{"compound": "ordered Zr0.5Ti1.5Ta", "space_group": "P4/mmm, no. 123", "method": "PBEsol+DMFT", "electronic specific heat coefficient [mJ/(mol K²)]": 13.059}
{"compound": "PdAu5Cu4 intermetallic", "space_group": "Cmmm, no. 65", "method": "PBEsol+DMFT", "electronic specific heat coefficient [mJ/(mol K²)]": 6.33}
{"compound": "Ta5VNi2", "space_group": "P-4m2", "method": "PBEsol+DMFT", "electronic specific heat coefficient [mJ/(mol K²)]": 23.248}
{"compound": "ZrV2Ga4 intermetallic", "space_group": "I4/mmm, no. 139", "system": "(101) surface, 4.0 Å thick film", "method": "PBEsol+DMFT", "electronic specific heat coefficient [mJ/(mol K²)]": 38.451}
{"compound": "titanium tantalum cadmium carbide Ti3TaCd2C2", "space_group": "P3m1, no. 156", "method": "PBEsol+DMFT", "electronic specific heat coefficient [mJ/(mol K²)]": 15.816}
{"compound": "1T-MoS2", "system": "at 2 gigapascals", "method": "PBEsol+DMFT", "electronic specific heat coefficient [mJ/(mol K²)]": 2.991}
{"compound": "RhCo7 intermetallic", "space_group": "Fm-3m, no. 225", "method": "PBEsol+DMFT", "electronic specific heat coefficient [mJ/(mol K²)]": 95.84}
{"compound": "Sc3Ru2Al", "space_group": "P4/mmm", "method": "PBEsol+DMFT", "electronic specific heat coefficient [mJ/(mol K²)]": 8.124}
{"compound": "CaNiAgSi2", "space_group": "F222", "method": "PBEsol+DMFT", "electronic specific heat coefficient [mJ/(mol K²)]": 7.085}
{"compound": "NiAg2Cu4", "space_group": "R3m", "method": "PBEsol+DMFT", "electronic specific heat coefficient [mJ/(mol K²)]": 11.284}
{"compound": "YRuSn2 intermetallic", "space_group": "Cmcm, no. 63", "method": "PBEsol+DMFT", "electronic specific heat coefficient [mJ/(mol K²)]": 4.356}
{"compound": "orthorhombic perovskite SrMoO3", "space_group": "Imma, no. 74", "system": "ε_biax = +0.8% in the (001) plane", "method": "PBEsol+DMFT", "electronic specific heat coefficient [mJ/(mol K²)]": 6.660, "experimental value": "SrMoO3 (Imma): Sommerfeld coefficient = 7.9 mJ/(mol K²) (roughly, from the heat capacity, on single crystals)"}